DFT results

Crystal  Symmetry  System  measured  Functional  Remark  Result
claudetite (As2O3)  P21/c  -  -  r2SCAN+D4  -  magnetization M 0.00 μB per atom
Li6BiSb  Pmmn  2 + 2 superlattice  -  DFT (PBEsol)  -  atomic volume 17.9 Å³ per atom
ceria (CeO2)  Fm-3m  +0.75% biaxial strain in the (001) plane  unstrained CeO2 (Fm-3m): volume 13.19 Å³/atom (295 K, diffraction)  WC  -  atomic volume 13.3 Å³ per atom
CsK4Br5  Immm  -  -  r2SCAN meta-GGA  -  atomic volume 38.8 Å³ per atom
TiNbSi  P3m1  -  -  r2SCAN meta-GGA  without LO-TO splitting  top zone-centre optical mode 409 1/cm
cubic LaH2  -  +1% biaxial strain in the (001) plane  unstrained LaH2 (Fm-3m): volume 15.00 Å³/atom (diffraction)  DFT (PBE)  -  atomic volume 15.2 Å³ per atom
RbPO3  R3m  -  -  HSE06 hybrid DFT  -  calculated band gap 6.53 eV
Cs4UO5  I4  -  -  r2SCAN meta-GGA  -  enthalpy of formation -2.36 eV/atom
HgNb3S6  P-6m2  -  -  DFT (PBEsol)  -  magnetization M 0.00 μB per atom
Ag5Cd2O6  P-31m  -  -  r2SCAN meta-GGA  -  calculated density 7.57 g/cm³; E_compound − E_competing phases 118 meV atom⁻¹; atomisation energy per atom 2.95 eV/atom; DOS at EF 0.65 per eV per atom
Mn9O10  P2  -  -  r2SCAN+U  -  maximum local magnetic moment 4.01 Bohr magnetons; saturation magnetization 0.14 T; E(lowest non-FM order) − E(FM) -91.6 meV per magnetic atom
half-Heusler ScPdBi  F-43m  -  -  r2SCAN+rVV10  -  calculated band gap 0.24 eV
Co2P  Fm-3m  -  -  r2SCAN meta-GGA  -  magnetization M 0.00 μB per atom
AlSb  -  +3% uniaxial strain along [001], other dimensions held  unstrained AlSb (F-43m): band gap 1.6 eV  DFT (PBE)  -  calculated band gap 1.03 eV
ZnTe:As,Cl ([As] = 10^17.5 cm⁻³, [Cl] = 10^17 cm⁻³) grown at 450 °C with anion share 0.3  -  -  -  VASP (PBEsol with hybrid band edges)  -  decimal logarithm of the hole number density per cubic centimetre 17.24; log₁₀ of the charge carried by compensating defects in e per cm³ 16.99; supersaturation expressed as a chemical potential difference -0.107 eV
GeSi3  P3m1  -1.5% uniaxial strain along [0001]  -  Tersoff (force field)  -  energy difference ΔE with respect to the unstrained lattice 2.427 meV atom⁻¹; uniaxial stress (+ tensile, − compressive) -2.510 GPa